formula, symmetry, case, measured, functional, remark, result
GaAl₂BP₄, R3m, "(0001) biaxial strain, ε = +2.4%", -, GFN1-xTB (tight binding), -, volume 20.1 Å³ per atom
IrGe on InAlAs2(001), -, -, -, r2SCAN with HSE06 band edges, this method failed a lab check: a barrier's change between two contacts on one III–V crystal; this method failed a lab check: a barrier's change between two nitrides or other such compounds on Si or Ge, electron barrier 0.69 eV; hole barrier 0.67 eV
LaBiO₂S, P3m1, -, -, PBEsol, without LO-TO splitting, highest zone-center phonon 398 cm⁻¹
ZrNbCAs, P3̄m1, "point defect As_{C}⁰ (next to 6 Nb), 32-atom host supercell, chemical potentials taken from the elemental phases", -, HSE06, doubtful: it includes the strain energy of another functional's geometry, formation energy 1.35 eV
cubic strontium dichloride, -, -, band gap = 7.5 eV (Cl K and L2), GW (G0W0@LDA), -, computed band gap 7.59 eV
Ta5GaP2, I4/mcm, -, -, r2SCAN, -, bulk modulus 217 GPa
ZrTiSi₂, P2₁/m, -, -, r2SCAN, -, electron-phonon coupling constant λ 0.139; electrons' mean free path at 300 K 14.90 nm
Ca₄P₆O₁₉, P1̄, -, -, r2SCAN, -, gap slope with pressure 63.7 meV/GPa; computed gap slope with log volume -4.36 eV; computed least direct gap slope with log volume -4.33 eV; hydrostatic bulk modulus 68.5 GPa
Cd₄TeS₃, I4̄2m, -, -, a fit to the RPA's screening (on r2SCAN's bands), -, inverse range of the screening 1.20 Å⁻¹
In3Al2P3As2, Imm2, -2% biaxial strain in the (001) plane, -, r2SCAN, -, lowest optical phonon at the zone centre (negative if imaginary) 46.81 cm⁻¹
Y₃NiLi₂Al₃, P6̄2m, -, -, r2SCAN, -, formation energy -0.35 eV per atom
Cr₂GeO₆, Cmmm, -, -, r2SCAN, the magnetic order is undecided, magnetic moment 0.44 μB per atom
hexagonal diamond elemental silicon, P6₃/mmc, "(112̄0) biaxial strain, ε = +1%", "unstrained Si (4-layer polytype, P63/mmc): highest zone-centre phonon = 516 cm⁻¹ (powder, Raman at room temperature)", PBEsol, without LO-TO splitting, highest zone-center phonon 498 cm⁻¹
"trigonal Ac₂O₃(0001)/cubic ZnSe(111)B heterostructure, lattice match 2", -, -, -, r2SCAN+rVV10 with HSE06 band edges, -, valence offset (film less substrate) -0.603 eV; conduction offset (film less substrate) 1.94 eV
La11V4O26, P-1, -, -, r2SCAN+U, -, bulk modulus 94 GPa
LiCu2, Fd-3m, -, -, r2SCAN, -, shear modulus 40 GPa; Young's modulus 104 GPa
Ba₂GeO₄ (dibarium germanate), P2₁/c, at T = 300 K, -, r2SCAN, -, median free path (heat carriers) 6.8 nm; median speed (heat carriers) 2.0 km/s; median lifetime (heat carriers) 3.0 ps
In₃AlGaP₂As₃, Pm, -, -, PBEsol, doubtful: the gap is so narrow that the bands may be inverted, electron effective mass 0.03 electron masses
Cs₂HfBr₄I₂, I4/mmm, -, -, rSCAN, -, volume 40.0 Å³ per atom
ScTa₄Ru₅, P4/mmm, -, -, r2SCAN, -, states at the Fermi level per eV per atom of its element (Sc 3d) 0.17; states at the Fermi level per eV per atom of its element (Ta 5d) 0.87; states at the Fermi level per eV per atom of its element (Ru 4d) 0.62
CaAl₂O₄ (calcium monoaluminate), Fd3̄m, -, CaAl2O4 (P21/c): volume = 12.73 Å³/atom (diffraction), PBEsol, -, volume 10.8 Å³ per atom
ZnBe₄SSe₄, I4̄m2, -, -, PBEsol, -, lowest optical phonon at the zone centre (negative if imaginary) 69.29 cm⁻¹
KY(BH4)4, Cmcm, holes, -, r2SCAN + spin-orbit coupling, -, Seebeck coefficient at 600 K (doping 1e+18 per cm³) 788 μV/K; Seebeck coefficient at 600 K (doping 1e+19 per cm³) 590 μV/K; Seebeck coefficient at 600 K (doping 1e+20 per cm³) 392 μV/K; Seebeck coefficient at 600 K (doping 1e+21 per cm³) 200 μV/K
Sr₁₁Ru₁₀O₃₃, P1̄, -, -, r2SCAN, -, hole mass (at 2° from b) 3.5 m_e; hole mass (at 19° from [111]) 20 m_e